crystal & space group & case & method & remark & result & observed \\
\hline
α-hafnium nitride iodide & - & - & HSE & - & calculated least direct gap 2.62 eV; calculated band gap with spin-orbit coupling 2.51 eV; calculated least direct gap with spin-orbit coupling 2.51 eV & - \\
tin bromide (SnBr$_3$) & C2/m, no. 12 & - & HSE06+D3 & - & lowest optical phonon at the zone centre (negative if imaginary) 12.70 cm⁻¹ & - \\
ScWN3 & P21/m & Dy on Sc's site & r²SCAN with HSE06 band edges & 4f levels left out & transition level above valence band (+1/0) 0.04 eV; transition level below conduction band (+1/0) 2.55 eV & - \\
BaSn$_{0.5}$Zr$_{0.5}$(PO$_4$)$_2$ & C2/m, no. 12 & random substitutional alloy & r²SCAN & - & mean nearest neighbour distances (Sn–O) 2.04 Å; mean nearest neighbour distances (Zr–O) 2.08 Å & - \\
MgSiN$_2$(010) with a TiSb$_2$(112) overlayer & - & - & r²SCAN+rVV10 & this method failed a lab check: work of separation & work of separation 0.97 J/m² & - \\
Zr-Ta-Cr compound ZrTaCr & Imma, no. 74 & - & r²SCAN & - & volume 18.4 Å³ per atom & - \\
Ag4Sn & I4/m & - & r²SCAN & - & electrons per atom (filled shells, Ag 4d) 9.8; band centre from the Fermi level (filled shells, Ag 4d) -5.06 eV; electrons per atom (filled shells, Sn 5s) 1.6; band centre from the Fermi level (filled shells, Sn 5s) -7.59 eV; electrons per atom (filled shells, Sn 5p) 3.3; band centre from the Fermi level (filled shells, Sn 5p) -3.39 eV & - \\
LuGaO3 & P63cm & - & r²SCAN & - & bulk modulus 185 GPa & - \\
Mn-Pt-Zn compound Mn$_2$Pt$_5$Zn & Pbam, no. 55 & - & r²SCAN & - & elastic constant (C44) 110 GPa; elastic constant (C55) 111 GPa; elastic constant (C66) 50.7 GPa & - \\
orthorhombic iron tetraboride & - & - & r²SCAN & - & bulk modulus 283 GPa & bulk modulus = 252 GPa (orthorhombic Pnnm, 300 K, single crystal X-ray diffraction in diamond anvil cell) \\
lanthanum tantalum iridium germanide (La$_2$TaIr$_4$Ge$_3$) & P-4m2, no. 115 & - & r²SCAN & - & field gradient Vzz (La) 5.70 ×10²¹ V/m²; quadrupole coupling size (La) 28.4 MHz; highest NQR line (La) 6.07 MHz; field gradient Vzz (Ta) 7.67 ×10²¹ V/m²; field gradient's asymmetry (Ta) 0.00 & - \\
scandium zirconium nitride (Sc$_5$ZrN$_6$) & C2/m, no. 12 & - & MACE-MPA-0 (machine-learned potential) & - & lowest optical phonon at the zone centre (negative if imaginary) 179.6 cm⁻¹ & - \\